* (010) GaInS3 surface in Cc, monoclinic: r2SCAN+rVV10 surface energy 0.63 J/m2
* BiBrS in P3m1, trigonal: HSE06+D3(BJ) computed smallest direct gap 2.385 eV; vs experiment: BiBrS (Pnma): smallest direct gap = 2.03 eV (film, photothermal deflection spectroscopy)
* hexagonal K3P(0001)/NaCl-type KI(110): r2SCAN+rVV10 work of separation 0.319 J/m², shortest distance across 3.14 Å, interface dipole -0.101 eV
* ordered GaAs0.875P0.125 in F-43m, cubic, gallium vacancy (V(Ga)) diffusion, ion charge: 3, path: the easiest: HSE06 on a learned potential's paths migration barrier 2.11 eV
* P6/mmm LaGa2(10-12) on Fd-3m CoCr2O4(100): r2SCAN+rVV10 shortest distance across 2.00 Å, interface dipole -2.06 eV
* AlCo2Si, (110)-oriented film, about 8 Å thick (on the ordered crystal's own axes), with Zn for the outermost Al: hybrid DFT (HSE06) density of states within about 0.2 eV of the Fermi level 0.244 states/eV per atom, spin polarisation near the Fermi level 3.21 %, largest spin moment on one atom 1.456 μB
* YScIr2 in P4/mmm: DFT (r2SCAN) plasma frequency 5.42 eV, rms Fermi velocity 8.74 ×10⁵ m/s, resistivity times mean free path 15.5 ×10⁻¹⁶ Ω m², lowest plasma frequency 4.69 eV, highest plasma frequency 6.63 eV, resistivity times mean free path along best axis 9.80 ×10⁻¹⁶ Ω m²
* cubic MgAl2O4(100)/sulvanite-type Cu3TaTe4(100), fit 2: r2SCAN+rVV10 shortest distance across 2.06 Å
* (110) O3VZn surface in Cmcm, orthorhombic, terminated by Zn over 3 O, from the bulk band edges: r2SCAN+U surface ionization energy 5.29 eV
* Au2InSb in P4/mmm, tetragonal: DFT-LDA volume 22.0 Å³/atom
* (010) Ba2In2O5 surface in Pmm2, orthorhombic, terminated by half a plane of InO over O: DFT (r2SCAN) tensile surface stress averaged over directions 1.7 N/m
* CMo2Sn in P-6m2, hexagonal, on the lattice of Mo2GaC: DFT (r2SCAN) phonon-limited resistivity at 300 K 30.7 μΩ cm
* As16Te3 in R-3m, rhombohedral: r2SCAN+rVV10 bulk modulus 42 GPa
* C14H12N2NiO2 in P21/c: r2SCAN+rVV10 computed band gap 1.81 eV
* Au2HPS4 in P1, triclinic, +2% biaxial strain in the (001) plane: DFT (PBEsol) lowest optical phonon at the zone centre (negative if imaginary) 46.39 cm⁻¹, mean electronic relative permittivity 6.038, long-wavelength refractive index (mean over directions) 2.457
* Sc4PBr6 in Pbam: hybrid DFT (HSE06) computed band gap 0.00 eV